Computed values

triclinic Nb2Sb3O8(BO3) (No. 2) / r2SCAN / computed EP at the smallest direct gap 0.00 eV
Ca15NiS16 (I4/mmm), no spin / r2SCAN / enthalpy of formation -2.25 eV/atom
rhombohedral LiVO3 (lithium metavanadate) (No. 161) / r2SCAN / magnetic moment per atom 0.00 μ_B/atom
WC-type tantalum monoarsenide / PBEsol / near-Fermi-level density of states (DOS, window half-width ≈ 0.2 eV) 0.140 states/eV per atom / direction-averaged ωp 1.845 eV / unscreened plasma frequency along c 2.294 eV / direction-averaged resistivity scaling figure of merit (ρ0λ) 64.44 10⁻¹⁶ Ω m² / basal-plane resistivity scaling figure of merit (ρ0λ) 79.52 10⁻¹⁶ Ω m² / ρλ product along [001] 46.73 10⁻¹⁶ Ω m²
cubic KTl2Cl6 (No. 227) / r2SCAN+rVV10 / average volume per atom 37.0 Å³ per atom
tetragonal SrIr2Sn2 (No. 129) / r2SCAN / G 36 GPa / E 97 GPa
tetragonal Na4CrH5 (No. 129) / r2SCAN / ρ 1.78 g cm⁻³ / cohesive energy 2.05 eV/atom / N(EF) 0.06 per eV per atom
rhombohedral Na2RuTaO6 (No. 146) / r2SCAN / ρ 5.63 g cm⁻³ / decomposition energy ΔEd (compound minus competing phases) 46 meV atom⁻¹ / cohesive energy 5.45 eV/atom
antiperovskite Ni3InN / PBEsol / ρ 9.080 g cm⁻³ / avg. NN distance rNN 2.068 Å / a-axis lattice constant 3.820 Å / average nearest-neighbor distance at the 2-coordinate Ni site 1.910 Å [expt.: a = 3.862 Å (powder)]
dolerophanite (copper(II) oxysulfate) / r2SCAN / computed minimum direct band gap 1.12 eV
orthorhombic Li5Fe3O8 (No. 22), gap: HSE06, wavelength: 589, thickness: 500 / r2SCAN+U with independent particles and HSE06's gap, at long wavelengths / index of refraction n(λ → ∞) at the independent-particle level 2.42 / static birefringence Δn (IPA) 0.048
trigonal CoAuAl3 (No. 156) / LDA / near-Fermi-level density of states (DOS, window half-width ≈ 0.4 eV) 0.263 states/eV per atom